Computed values

compound; symmetry; case; method; result; measured
TiW2MoC4; P63/mmc; -; DFT-r2SCAN; energy of formation -0.40 eV/atom; -
TlLuOS; R-3m; -; r2SCAN+rVV10; energy of formation -2.31 eV/atom; -
CaNiAsH2; P63/mmc; -; DFT-r2SCAN; "plasma energy in r2SCAN 4.76 eV; resistivity at 300 K of a square wire 8 nm wide in r2SCAN 24.7 μΩ cm; phonon-limited resistivity at 77 K by Ziman's formula in r2SCAN 2.10 μΩ cm; rise of the phonon-limited resistivity with temperature at 300 K 0.40 % per K; Drude lifetime of the electrons at 300 K in r2SCAN 15.3 fs; ratio of the highest to the lowest resistivity by direction in r2SCAN 1.12"; -
silicon dioxide (SiO2); I-4m2; -; r2SCAN+rVV10; energy of formation -3.02 eV/atom; SiO2 (P3221): formation enthalpy = -910.6 kJ/mol, or -3.146 eV/atom (298.15 K, CODATA key value)
strontiofluorite (strontium difluoride); -; at 10 GPa; DFT-PBE; mean electron mass 0.51 m_e; -
Heusler UPd2Pb; -; -; DFT-PBE; "density 13.08 g/cm³; energy above competing phases 106 meV/atom; cohesive energy 4.41 eV/atom; states at Fermi level 1.38 per eV per atom"; -
CsNaCuSe3; P-62m; -; DFT-r2SCAN; volume 32.7 Å³/atom; -
dicesium zinc tetrachloride (Cs2ZnCl4); P21/m; -; r2SCAN+rVV10; calculated band gap 5.18 eV; -
beta-mercuric sulfide; F-43m; on the lattice of CdS; PBE0; calculated smallest direct gap 1.195 eV; HgS (F-43m): optical gap = 0.54 eV (film, absorption edge from transmission and reflection)
cobalt(II,III) sulfide (Co3S4); P-3m1; -; DFT-r2SCAN; "largest atomic moment 1.74 μB; magnetisation 0.00 T; size of the spin polarisation at Fermi level 0.0 %; lead of parallel spins over the best other order -149 meV per magnetic atom"; -
Ta; Im-3m; -; DFT-r2SCAN; phonon-limited resistivity at 300 K 14.4 μΩ cm; resistivity = 13.1 μΩ cm (293 K)
TlH4F5; I41/a; -; r2SCAN+rVV10; "hole self-trapping energy 1.70 eV; depth of the self-trapped hole's level 3.68 eV"; -
Ba2AlMoO6; I4/mmm; -; r2SCAN+U; volume 12.5 Å³/atom; -
CaMg2Bi2; P-3m1; -; DFT-r2SCAN; calculated smallest direct gap 1.134 eV; -
Bi2Po2Te; R-3m; -; rev-vdW-DF2; calculated band gap 0.05 eV; -
CuAl2-type AgIn2; -; -; MACE-MPA-0 (machine-learned potential); lowest optical phonon at the zone centre (negative if imaginary) 45.79 cm⁻¹; -